Measured properties

formula	cell volume (measured) [Å³]
ZrN (NaCl type, Fm-3m, Z = 4)	94.82
Co3Sn2S2 (R-3m, hexagonal axes, Z = 3, diffraction)	326.3
YbIn (Pm-3m, 2 atoms per cell, diffraction)	55.2
NaNb4Tl3P2O17 (Ama2, Z = 4, 293 K, diffraction)	1547
P2Pb3O8 (C2/c, Z = 4, 298 K, diffraction)	722.7
Rb (Im-3m, 2 atoms per cell, 77 K, diffraction)	176.7
LaNiO3 (trigonal (rhombohedral) perovskite, R-3c, hexagonal axes, 30 atoms per cell, 300 K, hexagonal setting, powder XRD)	340.4
BaMnO3 (4H hexagonal, P63/mmc, Z = 4, powder, X-ray diffraction)	261.7